Calculated properties

1. Cr2Ta2O11 [R-3m]: r2SCAN+rVV10 and r2SCAN frequency of the most intense IR-active phonon 796 cm⁻¹, intensity of the strongest IR band 8894 km/mol, sum of IR intensities 28496 km/mol, maximum polar-mode LO frequency ωLO 1102 cm⁻¹
2. C-type Dy2O3, Sn on Dy's site, site 8a at 0 0 0, in the growth that favours it most: r2SCAN with HSE06 band edges formation energy at the VBM for charge state +1 -2.59 eV, formation energy at the VBM for charge state 0 1.76 eV, formation energy at the VBM for charge state -1 5.30 eV
3. Pd8Sb2Te [C2/m]: r²SCAN interband ε2 at 0.5 eV 101, interband ε2 at 0.75 eV 55, interband ε2 at 1 eV 39, interband ε2 at 1.25 eV 27, interband ε2 at 1.5 eV 19, interband ε2 at 2 eV 13
4. Ir3Co [I4/mmm]: AM05 (remark: doubtful: it includes the strain energy of another functional's geometry) heat of formation 0.01 eV atom⁻¹
5. Ba2Pt3AuSn4 [P-4m2]: LDA heat of formation -0.76 eV atom⁻¹
6. LaMgCdGe2 [I-4m2]: r²SCAN interband ε2 at 0.5 eV 36, interband ε2 at 0.75 eV 27, interband ε2 at 1 eV 20, interband ε2 at 1.25 eV 21, interband ε2 at 1.5 eV 15, interband ε2 at 2 eV 22
7. B4 ZnO, Ag_Zn center: r2SCAN with HSE06 band edges (remark: further charges may be stable) number of unpaired electrons in the 0 charge state 1, number of unpaired electrons in the -1 charge state 0.00
8. Pt(001)/TiO2(101) (anatase structure): r2SCAN+rVV10 with HSE06 band edges electron barrier height 0.59 eV [expt.: Pt on TiO2 (rutile): Schottky barrier for electrons = 0 eV (n-type, in hydrogen atmosphere)]
9. ScCuS2 [P-42_1m]: GAM lowest Γ-point phonon frequency excluding acoustic modes (imaginary reported as negative) 37.73 cm⁻¹
10. Y2SbTe [R-3m]: PBEsol lowest Γ-point phonon frequency excluding acoustic modes (imaginary reported as negative) 119.3 cm⁻¹
11. Nb2Mo4Ge3C3 [C2/c]: r²SCAN Vzz at the Nb nucleus -0.52 ×10²¹ V/m², EFG asymmetry parameter η at the Nb site 0.45, magnitude of CQ(Nb) 4.02 MHz, highest NQR transition frequency for Nb 0.658 MHz
12. Fe5Pt6Cu [Cmmm]: r²SCAN DOS(EF) (with SOC) 0.47 per eV per atom, cohesive energy including spin-orbit coupling 5.12 eV atom⁻¹
13. amorphous ZrO2–crystalline WN interface, with 2 interfacial O atoms per nm²: r²SCAN (remark: a learned potential made the glass; this method failed its lab check) effective work function of the metal on the dielectric 4.175 eV
14. TiPt3Se6Te2 [P3m1], on the lattice of HfPt3Se6Te2: r2SCAN+D3(BJ) avg. NN distance rNN 2.578 angstrom, average Ti-site bond length (6 nearest neighbors) 2.616 angstrom
15. C6H14CuN4O12 [P-1]: r2SCAN+rVV10 atomic volume 8.6 A^3/atom [expt.: volume = 9.05 Å³/atom (148 K, diffraction)]
16. CuP2 [P21/c]: r2SCAN shifted to the HSE06 gap computed excess of the optical onset over the energy gap 0.38 eV, direct absorption edge (α = 10 μm⁻¹) 2.34 eV, absorption coefficient at 589 nm from direct transitions 6.0 per μm, ideal PCE at 0.5 μm absorber thickness (direct transitions only) 21.7 %
17. zircon-type BiVO4, +1.5% [001] uniaxial strain: r²SCAN a-axis length 7.271 angstrom, c-axis length 6.551 angstrom, ρ_calc 6.212 g/cc, avg. NN distance rNN 1.830 angstrom, shortest Bi–neighbor distance in the first coordination shell 2.375 angstrom, maximum first-shell Bi–neighbour separation r_max 2.544 angstrom [expt.: unstrained BiVO4 (dreyerite, I41/amd): density = 6.25 g/cm³ (X-ray); unstrained BiVO4 (zircon, I41/amd): a = 7.3, c = 6.457 Å]
18. B2 PdAl: PBEsol atomic volume 14.1 A^3/atom
19. Nb10SnPb [C2/m], uniaxial ε_[100] = -2.25%, ε⊥ = 0: PET-OMAD-S (machine-learned potential) lowest Γ-point phonon frequency excluding acoustic modes (imaginary reported as negative) 71.31 cm⁻¹
20. Zr3ScAg4 [I4mm]: rev-vdW-DF2 (remark: doubtful: it includes the strain energy of another functional's geometry) heat of formation -0.17 eV atom⁻¹
21. Y5Ru2O12 [C2/m]: r²SCAN average Y vibrational frequency ωav 189 cm⁻¹, average Ru vibrational frequency ωav 266 cm⁻¹, average O vibrational frequency ωav 429 cm⁻¹
22. Ga3AlNAs3 [Pmm2]: PET-OMat-S (machine-learned potential) atomic volume 19.8 A^3/atom
23. UO3 [C2/c]: G0W0 with spin-orbit coupling computed bandgap energy 3.79 eV [expt.: UO3 (phase not stated): band gap = 2.3 eV]
24. TiVO4 [P2/c]: r2SCAN+U ρ_calc 4.49 g/cc